MgNa₂GeS₄ [I-42m] / PBEsol / bulk modulus B 35 GPa
C₁₁H₈AuCl₂N [Cc] / r2SCAN+rVV10 / energy spacing of the two uppermost valence bands 0.00 eV
Ni2RuSe4 [P-1] / r2SCAN / elastic modulus c45 -2.4 GPa / elastic modulus c46 -9.4 GPa / elastic modulus c56 -2.1 GPa
amorphous Ge26Se74 / r2SCAN+rVV10 (remark: a learned potential made the glass; this method failed its lab check; its conductivities tend to be low) / Allen-Feldman thermal conductivity at 600 K 0.143 W/(m K)
Zr₃Hf₃CN₅ [Pmm2] / r2SCAN / lattice parameter along the a axis 3.239 Å / lattice parameter b 4.564 Å / unit-cell parameter c 9.732 Å
CaSrGeS₄ [P2₁/m] / r2SCAN / electron effective mass for density of states calculations 1.1 m0 / conduction band effective density of states Nc at 300 K 2.8e+19 cm^-3 / energy separation between the two lowest conduction bands 0.06 eV / valence-band hole effective mass 0.96 m0 / mdh* 1.4 m0 / effective density of states in the valence band at 300 K 4.3e+19 cm^-3
BeMnF₆ (beryllium manganese fluoride) [Cc] / r2SCAN / volume 11.1 Å³/atom
Tl₂ZnSiP₄ [I-42m] / r2SCAN / ΔEf -0.09 eV/atom
Hf₂CO [I4₁/amd] / WC / ΔEf -1.89 eV/atom
orthorhombic SnSe [Pnma] / PBEsol / lattice parameter along the a axis 11.414 Å / lattice parameter b 4.150 Å / unit-cell parameter c 4.372 Å [experimental value: a = 11.5, b = 4.1, c = 4.4 Å (orthorhombic, Pnma setting, powder X-ray diffraction, on the paper's own axes)]
KCdSb (potassium cadmium antimonide) [P4/nmm], conduction electrons / r2SCAN + spin-orbit coupling (remark: The undoped crystal's own electrons and holes change the coefficient by 10 μV/K or more up to 10¹⁹ per cm³ at 300 K, up to 10²⁰ at 600 K and up to 10²⁰ at 900 K, and the second set's often at heavier doping and lower temperature too. Those values hang on the gap, and on giving electrons and holes the same relaxation time. r2SCAN usually makes a gap too narrow. HSE06 gives these bands a gap of 0.14 eV) / maximum PF/τ at 300 K 4.2 ×10¹⁰ W/(m K² s) / maximum PF/τ at 600 K 6.4 ×10¹⁰ W/(m K² s) / maximum PF/τ at 900 K 8.5 ×10¹⁰ W/(m K² s)
Sr₂LaIrO₆ (strontium lanthanum iridium oxide) [R-3] / r2SCAN / phonon band centre 275 1/cm / θD (from mean phonon frequency) 527 K / max. phononic bandgap width 83 1/cm / ZPVE 51.1 meV/atom / specific heat at constant volume at 298 K 0.348 J/(g K)
IrRuLuBa₃O₉ [P6₃mc] / r2SCAN shifted to the HSE06 gap / static index of refraction (electronic only) 2.69 / high-frequency dielectric constant 7.26 / n(589 nm) 1.58 / birefringence Δn at long wavelengths 0.666 / birefringence (λ = 589 nm) 0.284 / direct absorption edge (α = 1 μm⁻¹) 1.46 eV
GaCdIO₆ [P-31c] / r2SCAN / 4d orbital population per Cd atom (occupied states) 9.9 / centroid of the occupied Cd 4d PDOS (E_VBM = 0) -5.68 eV / 4s orbital population per Ga atom (occupied states) 0.5 / centroid of the occupied Ga 4s PDOS (E_VBM = 0) -5.86 eV / 4p orbital population per Ga atom (occupied states) 0.7 / centroid of the occupied Ga 4p PDOS (E_VBM = 0) -3.84 eV
SrN₆(011) [Fddd] covered by Ta₂Ni(101) [I4/mcm] / r2SCAN+rVV10 (remark: this method failed a lab check: work of separation) / work of interfacial separation 3.89 J m-2
intermetallic TiVBi [I4/mmm] / r2SCAN+rVV10 / exfoliation energy per unit area 24.3 meV/Å² / per-atom exfoliation energy 46 meV/atom / exfoliation energy from a more stable stacking 33.0 meV/Å² / monolayer density of states at the Fermi level 0.64 per eV per atom / single-layer work function Φ 4.15 eV